DFT results

RbVP$_{2}$S$_{7}$ [No. 5] was studied in r2SCAN+rVV10 and HSE06, where its ε$_{∞}$ equals 4.81, its lattice contribution to the static dielectric constant equals 5.74, its real part of the refractive index equals 2.19, its birefringence Δn equals 0.439, its sub-bandgap reflectance equals 0.140 and its electronic polarizability α$_{e}$ equals 35.0 Å³ per formula unit.

Electrons in TaBO4 [I41/amd] was studied in r2SCAN + spin-orbit coupling, where its S (300 K, doping 1e+18 cm⁻³) equals -796 μV K⁻¹, its S (300 K, doping 1e+19 cm⁻³) equals -598 μV K⁻¹, its S (300 K, doping 1e+20 cm⁻³) equals -400 μV K⁻¹ and its S (300 K, doping 1e+21 cm⁻³) equals -203 μV K⁻¹.

Within r2SCAN+rVV10 with HSE06 band edges, hexagonal dihafnium sulfide (0001) on rhombohedral CaPdF$_{6}$(01$\bar{1}$2) (remark: this method failed a lab check: a barrier's change between two metals on one substrate) is found to have a Schottky barrier height for electrons of 1.32 eV and a Schottky barrier height for holes of 3.11 eV.

orthorhombic silver thiophosphate (010) on trigonal thulium oxysulfide (0001) was studied in r2SCAN+rVV10, where its ideal work of separation equals 0.60 J/m², its smallest cross-interface atomic separation equals 2.37 Å and its interfacial dipole equals 0.78 eV.

Within r2SCAN + spin-orbit coupling, ordered CdTe$_{0.5}$Se$_{0.5}$ [No. 160] (remark: The undoped crystal's own electrons and holes change the coefficient by 10 μV/K or more up to 10¹⁸ per cm³ at 600 K and up to 10¹⁹ at 900 K, and the second set's often at heavier doping and lower temperature too. Those values, of which some even have their sign reversed, hang on the gap, and on giving electrons and holes the same relaxation time. r2SCAN usually makes a gap too narrow. HSE06 gives these bands a gap of 0.77 eV) is found to have a Seebeck coefficient S of the undoped material at 300 K of -381 μV K⁻¹, a Seebeck coefficient S of the undoped material at 600 K of -228 μV K⁻¹ and a Seebeck coefficient S of the undoped material at 900 K of -171 μV K⁻¹.

Within r2SCAN+rVV10, Ca$_{2}$CuAl [No. 160] is found to have an energy above the convex hull of 75 meV atom⁻¹, an energy of cohesion of 3.22 eV/atom and a calculated density of 2.48 g/cm3.

ordered Mg$_{0.25}$Cd$_{0.25}$Zn$_{0.5}$Te [No. 121] was studied in r2SCAN + spin-orbit coupling, where its a-axis electrical conductivity per relaxation time σ/τ of the undoped material at 900 K equals 0.00021 ×10¹⁸ per Ω m s and its c-axis electrical conductivity per relaxation time σ/τ of the undoped material at 900 K equals 0.00019 ×10¹⁸ per Ω m s.

Within r2SCAN+rVV10, amorphous Ge–Te–Se (23 at.% Ge, 29 at.% Te and 48 at.% Se) (remark: a learned potential made the glass) is found to have a harmonic heat capacity at 500 K of 0.267 J g⁻¹ K⁻¹ and a harmonic heat capacity at 600 K of 0.269 J g⁻¹ K⁻¹.

Pd2Ga3 [P-3m1] was studied in MACE-MPA-0 (machine-learned potential), where its lowest zone-center optical phonon frequency (negative if imaginary) equals 82.60 cm-1.

Within DFT-r2SCAN, La$_{2}$Ag$_{2}$Sn [No. 127] is found to have a N(E$_{F}$) with SOC of 0.60 per eV per atom.

Experiment gives W (Im-3m) a longitudinal speed of sound of 5.22 km/s (polycrystal, 295 K), a transverse speed of sound of 2890 m/s (298 K, annealed) and a Debye temperature of 405 K. Within vdW-DF2, bcc W is found to have a longitudinal wave velocity v$_{l}$ of 4.98 km s⁻¹, a v$_{T}$ of 2.70 km s⁻¹ and a T$_{D}$ of 349 K.

KPtIO$_{6}$ [No. 149] was studied in DFT-r2SCAN, where its K phonon band center equals 125 cm-1, its Pt phonon band center equals 198 cm-1, its I phonon band center equals 267 cm-1 and its O phonon band center equals 470 cm-1.

ZnGeTeO$_{6}$ [No. 149] was studied in DFT-r2SCAN (remark: signs depend on the cell's orientation), where its piezoelectric charge constant (d$_{14}$) equals -1.6 pC/N and its piezoelectric charge constant (d$_{22}$) equals 0.2 pC/N.

a film of gold(001) on tin dioxide (101) was studied in r2SCAN+rVV10 (remark: this method failed a lab check: a work of adhesion's change between two substrates), where its ideal work of separation equals 1.22 J/m², its W$_{adh}$ (upper limit 2 × metal surface energy) equals 1.22 J/m² and its wetting angle equals 97 °.

Within DFT-r2SCAN, Cs$_{4}$Li$_{3}$AgTi$_{2}$Te$_{8}$ [No. 5] (-1% equibiaxial strain in (001)) is found to have a hole effective mass (harmonic mean over directions) of 0.892 m0, a total energy per atom referenced to zero strain of 0.714 meV atom⁻¹ and an average in-plane stress (tensile positive) of -0.306 GPa.

AgBSe$_{2}$ [No. 12] was studied in DFT-HSE06, where its calculated minimum vertical gap between the valence and conduction bands equals 1.90 eV and its bandgap calculated with spin–orbit coupling (SOC) equals 1.65 eV.